| formula | symmetry | system | experimental value | theory | remark | result |
|---|---|---|---|---|---|---|
| AgPF₆ | #166 | - | - | r²SCAN+rVV10 | - | electron band mass 0.59 m0 |
| rubidium copper plutonium sulfide (RbCuPu₂S₄) | #63 | - | - | r2SCAN meta-GGA | - | computed bandgap 0.49 eV |
| dysprosium zirconium nitride (DyZr₃N₂) | #194 | - | - | r2SCAN meta-GGA | - | ΔHf -1.25 eV per atom |
| intermetallic La₂IrGa₂ | #12 | - | - | r2SCAN meta-GGA | - | G 20.9 GPa; E-modulus 57.0 GPa; negative ratio of transverse to axial strain 0.36; density 8.13 g/cm^3; bulk modulus (K) 67.6 GPa; universal anisotropy index A^U 1.4 |
| TlSe-type InTlS₂ | #140 | temperature: 600, bands: hse06, carriers: holes, doping: 19 | - | phonons at Γ and the response to a field (r²SCAN+rVV10) | - | effective polar optical phonon energy ħω_po 16 meV |
| magnesium zinc beryllium oxide (MgZnBeO₃) | #4 | - | - | r2SCAN meta-GGA | - | V/N 9.8 Å^3/atom |
| intermetallic Y₄Ir₃Cu | #123 | - | - | r2SCAN meta-GGA | - | ΔHf -0.73 eV per atom |
| sodium cerium titanium oxide (NaCeTi₂O₆) | #155 | - | - | r²SCAN+U | - | magnetization 0.10 T |
| TaRh6Pt5 | Cmmm | - | - | r2SCAN meta-GGA | - | ΔHf -0.28 eV per atom |
| (0 0 1)-oriented Sn₂Be₂As₃P surface | #5 | half a plane of P termination above Be, from the bulk band edges | - | r2SCAN meta-GGA | - | valence band maximum below the vacuum level 4.89 eV |
| intermetallic MnAl₂ | #123 | constrained to the MnGa₂ lattice | - | optPBE-vdW | - | net spin moment 0.44 Bohr magnetons per atom |
| Hf₂N₂Se | #194 | nitrogen self-interstitial, in the growth limit that most favours this defect | - | r²SCAN with HSE06 band edges | - | formation energy with the Fermi level at midgap 4.27 eV |
| palladium silicide (Pd₅Si₂) | #15 | - | - | r2SCAN meta-GGA | - | elastic constant C46 18.9 GPa |
| thallium silver cobalt chloride (TlAgCo₂Cl₆) | #15 | - | - | r²SCAN+U+rVV10 | - | dNN(Co–Cl) 2.24 Å; dNN(Ag–Cl) 2.67 Å; dNN(Tl–Cl) 3.10 Å |
| GaAgSiS₄ | #82 | hole self-trapping | - | r2SCAN meta-GGA | - | self-trapping energy 0.06 eV; energy level above the valence band maximum 0.47 eV; energy cost of the lattice distortion 0.41 eV |
| SnCdCu₂Te₃S | #8 | magnesium substitutional on copper, in the growth limit that most favours this defect | - | r²SCAN+rVV10 with HSE06 band edges | - | formation energy with the Fermi level at midgap 1.05 eV |
| cadmium tin zinc telluride (CdSnZn₂Te₄) | #12 | - | - | MACE-MPA-0 (machine-learned potential) | - | V/N 27.1 Å^3/atom |
| beta-Ga₂O₃ | #12 | pair made of a carbon substitutional on oxygen and a titanium substitutional on gallium | - | r2SCAN meta-GGA | the host may rearrange around C_O–Ti_Ga(+5); C_O–Ti_Ga(+5) may not be converged | (5+/3+) CTL above the VBM 0.80 eV |
| ScGa5Al | P4/mmm | - | - | r2SCAN meta-GGA | - | N(EF) 0.34 per eV per atom |
| Nb₂O₅(111) (B-type pentoxide type)–Ba(110) interface | - | - | - | r²SCAN+rVV10 | this method failed its lab check | separation work 2.19 J/m²; Wad (capped at 2γ_metal) 0.80 J/m²; angle of contact 0 ° |
| InVAsF₆ | #143 | constrained to the VInSbF₆ lattice | - | HSE06 hybrid DFT | doubtful: it relaxed to a cell whose proportions differ from the given one's by over 8% | minimum optical phonon frequency ω_min at the Γ point (imaginary modes negative) 79.42 1/cm |
| α-GeTe | R3m | +2.25% shear strain between [0001] and [1-100] | - | HISS+SOC | - | minimum optical phonon frequency ω_min at the Γ point (imaginary modes negative) 119.3 1/cm |
| TaW | Fd-3m | - | - | r2SCAN meta-GGA | - | mean coefficient of linear thermal expansion at 1000 K 6.0 ppm/°C; mean coefficient of linear thermal expansion at 1300 K 6.1 ppm/°C |
| intermetallic TaVRh₆ | #123 | neutral interstitial hydrogen atom, 32-atom supercell, referenced to the pure elements | - | DFT (PBEsol) | - | defect formation energy 0.04 eV |
| intermetallic Ag₆ZnGa₂ | #12 | - | - | r2SCAN meta-GGA | - | N(EF) 0.24 per eV per atom |
| intermetallic BaSrIrCu | #160 | - | - | r²SCAN+rVV10 | metallic, and in good metals electrons carry most of the heat | ratio of bulk modulus to shear modulus 2.64; longitudinal wave velocity 2.63 km/s; S-wave velocity VS 1.32 km/s; mean acoustic wave velocity 1.48 km/s; θD 138 K; lower limit of lattice thermal conductivity 0.29 W/(m K) |
| barium molybdenum sulfide (BaMo₆S₈) | #148 | - | - | HSE06 hybrid DFT | - | largest sphere-integrated Mo moment magnitude 0.17 μB |
| lithium silver zirconium sulfide (Li₃AgZr₂S₆) | #12 | - | - | r2SCAN meta-GGA | - | energy above the convex hull 40 meV atom⁻¹; atomisation energy per atom 4.56 eV per atom; density 3.76 g/cm^3 |
| NaMg₂(SO₃)₂(OH)·H₂O | #2 | - | - | r²SCAN+rVV10 and r²SCAN | - | Frohlich constant for electrons 6.10; hole Fröhlich parameter αh 7.88; mean LO phonon frequency ωLO 61 meV |
| SbO₅As | #15 | - | SbO5As (P212121): volume = 14.04 Å³/atom (diffraction) | r2SCAN meta-GGA | - | V/N 13.4 Å^3/atom |
| KSbB₂O₆ | #9 | - | volume = 12.15 Å³/atom (293 K, diffraction) | r2SCAN meta-GGA | - | V/N 12.3 Å^3/atom |
| lithium zirconium phosphide (Li₂ZrP₂) | #164 | - | - | r2SCAN meta-GGA | - | minimum optical phonon frequency ω_min at the Γ point (imaginary modes negative) 161.9 1/cm |